DFT results

* YHf$_2$Co$_9$ in R$\bar{3}$m: r²SCAN volume 13.5 Å³/atom
* Pd3CrSe4 in P-43m: r²SCAN volume 24.3 Å³/atom
* NaCoIO$_6$ in P312: r²SCAN volume 12.2 Å³/atom
* Cs$_2$CeBr$_6$ in P$\bar{3}$m1: PET-OMat-S (machine-learned potential) volume 41.0 Å³/atom
* C$_{12}$H$_2$F$_8$N$_2$ in P2$_1$/c: r2SCAN+rVV10 volume 10.9 Å³/atom [experimental value: volume = 11.49 Å³/atom (103 K, diffraction)]
* SrCaNi$_4$F$_{12}$ in C2/m, -1% biaxial strain in the (001) plane: r²SCAN volume 13.1 Å³/atom
* HfZrHgIn in I4/mmm, at 15 GPa: rMS-RPBEl volume 19.0 Å³/atom
* TaRhNiAu in I-4m2: WC volume 14.6 Å³/atom
* pyrite-type PtSb$_2$ in Pa$\bar{3}$: r²SCAN volume 22.9 Å³/atom [experimental value: volume = 22.28 Å³/atom (diffraction)]
* Pd$_3$Au in I4/mmm, at 4 GPa: SevenNet-0 (machine-learned potential) volume 15.7 Å³/atom
* Ti$_2$Ni$_3$Pd$_3$ in C222: r²SCAN volume 13.2 Å³/atom
* C$_4$H$_8$CuN$_2$O$_4$ in P2$_1$/c, at 4 GPa: HSE06+D3 volume 7.2 Å³/atom [experimental value: C4H8CuN2O4 (P21/c) at ambient pressure: volume = 8.43 Å³/atom (298 K, diffraction)]
* Si3Sb4 in P-43m: WC volume 27.2 Å³/atom
* SrPbSn2Cl8 in P-1: r2SCAN+rVV10 volume 30.4 Å³/atom
* Ca$_4$Zn$_2$N$_2$BiSb in P4/mmm: r²SCAN volume 20.5 Å³/atom
* Li$_2$MgHgBi$_2$ in P$\bar{4}$m2: PET-OMAD-S (machine-learned potential) volume 26.1 Å³/atom